DFT results

SnSc2Te4 (R-3m, rhombohedral) by HSEsol → calculated E_gap 0.00 eV
Li2PaBr6 (P-31c, trigonal) by DFT-HSE06 → calculated E_gap 3.32 eV
W3S8O (Cmmm), at 2 GPa by DFT-PBEsol → calculated E_gap 0.00 eV
Co3Ga6Al18F (P-6, hexagonal), spin polarization neglected by DFT-r2SCAN → calculated E_gap 0.00 eV
CaAl2O4 (calcium monoaluminate) (P2_1, monoclinic) by r2SCANh → calculated E_gap 5.86 eV
LuScNi2Al4 (C2/m), 2 + 2 superlattice by DFT-r2SCAN → calculated E_gap 0.00 eV
TaRuRhGa (F-43m, cubic) by DFT-r2SCAN → calculated E_gap 0.00 eV
Ir4In3Pb3 (P2/m, monoclinic) by DFT (LDA) → calculated E_gap 0.00 eV
KYMgTe3 (Cmcm, orthorhombic) by r2SCAN+rVV10 → calculated E_gap 1.98 eV
ordered AlTeBr0.25Cl0.25I0.5 (P1, triclinic) by r2SCAN+D3(BJ) → calculated E_gap 2.21 eV
Na2PaPuTe4 (P2/m, monoclinic) by r2SCAN+rVV10 → calculated E_gap 0.00 eV
rhombohedral Sb2Te3 (R-3m), +0.8% uniaxial strain along [1-100] by optB88-vdW → calculated E_gap 0.00 eV [observed: unstrained Sb2Te3 (tetradymite, R-3m): band gap = 0.3 eV (298 K)]
CaZrP2, (11-20)-oriented film, about 9 Å thick, orientation given in the ordered crystal's axes, with cadmium in place of the outermost calcium by HSE12s+SOC → calculated E_gap 0.21 eV
SrCa2N2 (P-3m1, trigonal), (11-20) surface plane, 9.8 Å thick by DFT-r2SCAN → calculated E_gap 0.94 eV
Cu3S2 (R32) by DFT-HSE06 → calculated E_gap 0.00 eV
ordered Cd0.25Zn0.75Se (P-4m2, tetragonal) by DFT-HSE06 → calculated E_gap 2.11 eV [observed: Cd0.25Zn0.75Se (alloy, F-43m): band gap = 2.46 eV (film, 15 K, photoluminescence)]
BiAlRuO6 (P4_2nm, tetragonal) by DFT-HSE06 → calculated E_gap 1.44 eV
BaFe2Si (P6_3/mmc, hexagonal) by DFT (LDA) → calculated E_gap 0.00 eV
SrAg6F8 (R-3, rhombohedral), uniaxial [1-100] strain of +3% by DFT (LDA) → calculated E_gap 0.59 eV
Sr2CaAl3 (P4/mmm, tetragonal) by HSE12 → calculated E_gap 0.00 eV
UCuSb (P6_3/mmc, hexagonal) by DFT-r2SCAN → calculated E_gap 0.00 eV
C2H5O5P (P212121) by r2SCAN+rVV10 → calculated E_gap 5.87 eV
La2ZrPd3Ge4 (P-4m2, tetragonal) by DFT-r2SCAN → calculated E_gap 0.00 eV
Gd12Ga4O23 (Pm) by DFT-r2SCAN → calculated E_gap 2.77 eV
BiFe(SeO3)3 (P212121) by DFT-HSE06 → calculated E_gap 3.58 eV
La2O2(O2) (C2/m) by DFT-r2SCAN → calculated E_gap 3.96 eV
CaPd2SnSi (I4mm) by DFT-HSE06 → calculated E_gap 0.00 eV
Ta5Mo (P-1, triclinic) by DFT-HSE06 → calculated E_gap 0.00 eV
Hg7InS6Cl5 (P-1, triclinic), r2SCAN+rVV10 optimized structure by mBJ → calculated E_gap 2.47 eV [observed: Hg7InS6Cl5 (triclinic): band gap = 2.54 eV]
InAlPSb (Pmm2) by HSE12s → calculated E_gap 0.93 eV
CrV4S8 (P6_3/mmc, hexagonal) by DFT-HSE06 → calculated E_gap 0.96 eV
NbMo2Si6 (C222) by sX-LDA → calculated E_gap 0.00 eV